Simulation summary

| Crystal | Symmetry | Case | Method | Remark | Result | lab value |
|---|---|---|---|---|---|---|
| AuLaP₂Zn | P3m1 | cell parameters taken from LaAuZnAs₂ | LDA | - | computed band gap 0.0 eV | - |
| La3Sn | I-4 | no spin | r²SCAN | - | volume 35 Å³ per atom | La3Sn (Pm-3m): volume = 33.65 Å³/atom (diffraction) |
| Al₃Ta | I4/mmm | - | r²SCAN | - | unscreened plasma energy of free electrons 4.32 eV; least unscreened plasma energy over polarisations 3.32 eV; lowest plasmon 17.90 eV; sunlight absorbed by an opaque piece 42 %; daylight through a 10 nm film 21 %; width of hyperbolic range 0.00 eV | - |
| BiLu₂O₆Y | R3 | cell parameters taken from Lu₂BiSbO₆ | r²SCAN | without LO-TO splitting | highest zone-center phonon frequency 578 cm⁻¹ | - |
| RbFeP2O7 | P21/c | - | r²SCAN+U | - | elastic constant (C11) 90.0 GPa; elastic constant (C12) 33.6 GPa; elastic constant (C13) 34.6 GPa; elastic constant (C22) 116 GPa; elastic constant (C23) 36.8 GPa; elastic constant (C33) 135 GPa | - |
| CLu₂Te (10-10) | P6₃/mmc | - | r²SCAN+rVV10 | - | surface energy 1.0 J/m² | - |
| KLi₂PS₄ | I-42m | cell parameters taken from KLi₂AsS₄ | AK13 | - | computed band gap 3.8 eV | - |
| famatinite (Cu₃S₄Sb) | - | - | r²SCAN | - | highest mode slope 7.3 cm-1/GPa; highest mode Gruneisen parameter 1.76; least Gruneisen parameter of modes from 50 cm-1 -1.1; bulk modulus 77 GPa | - |
| cubic Cu(100) on a cubic CaS(100) substrate | - | - | r²SCAN+rVV10 | - | shortest distance across 2.62 Å; interface dipole 1.85 eV | - |
| Ba₂Ca₄Sr₃ | C2/m | - | r²SCAN | - | states at the Fermi level per eV per atom of its element (Ba 5d) 1.46; states at the Fermi level per eV per atom of its element (Sr 4d) 1.13; states at the Fermi level per eV per atom of its element (Ca 3d) 0.72 | - |
| KNaHgSe2 | P2/c | - | HSE06 | - | computed least direct gap 2.80 eV; computed band gap with spin-orbit coupling 2.60 eV; computed least direct gap with spin-orbit coupling 2.77 eV | - |
| CaMg3GeN4 | Cm | Al on Mg's site, site 2a at 0.79 0 0.15, in equilibrium with the phases into which the crystal would decompose | r²SCAN with HSE06 band edges | - | formation energy with Fermi level in mid gap 0.07 eV | - |
| BaHfS₃ | P4/mbm | - | r²SCAN | - | nearest neighbours (Hf–S) 2.51 Å; nearest neighbours (Ba–S) 3.23 Å | - |
| CsCl-type CaPd | Pm-3m | (110) surface, ending in CaPd over CaPd | r²SCAN | - | surface energy 0.8 J/m² | - |
| CuSe₂Y | Pnma | - | r²SCAN+D3(BJ)-ATM | doubtful: it includes the strain energy of another functional's geometry | formation energy -1.4 eV per atom | - |
| MoO₇Te₂ (11-1) | P2₁/c | - | r²SCAN | - | surface energy 0.4 J/m² | - |
| Mg₃O₄V | Pm-3m | - | r²SCAN+U | - | largest atomic moment 2.19 μB; magnetisation 0.00 T; lead of parallel spins over the best other order -106.8 meV per magnetic atom | - |
| In₂Te₆Zn₃ | R3 | for T = 600 K | r²SCAN+rVV10 | - | lattice thermal conductivity within one 100 nm grain (a) 1.1 W/(m K); lattice thermal conductivity within one 100 nm grain (b) 1.1 W/(m K); lattice thermal conductivity within one 100 nm grain (c) 0.95 W/(m K) | - |
| Be₉HfMo₂ | R-3m | - | r²SCAN | - | colour CIELAB (L*) 81; colour CIELAB (a*) 1; colour CIELAB (b*) 2; colour CIELAB (C*) 2 | - |
| MgPtO3 | R3c | - | r²SCAN | - | electron mass (in the ab plane) 1.5 m_e; electron mass (along c) 2.7 m_e | - |
| CrNbSSe₄ | P2₁/m | for T = 300 K | r²SCAN+rVV10 | - | cubic forces at classical thermal displacements percent of harmonic 17; four phonon percent of heat carrying phonons scattering 4; tunnelling percent of conductivity 2 | - |
| Co₃IrP₄Ti₄ | P-43m | - | GW (G₀W₀@HSE06) | - | onset of strong absorption (10 per μm) 2.596 eV; reflectance at 589 nm 42.49 %; refractive index at 589 nm 4.745; extinction coefficient at 589 nm 0.006; refractive index at 193 nm 1.788; extinction coefficient at 193 nm 2.069 | - |
| Ca₂Pt₃Sb | R-3m | - | r²SCAN | - | bulk modulus 123 GPa | - |
| CuAgGa | P4/nmm | - | r²SCAN | - | states at the Fermi level 0.23 per eV per atom | - |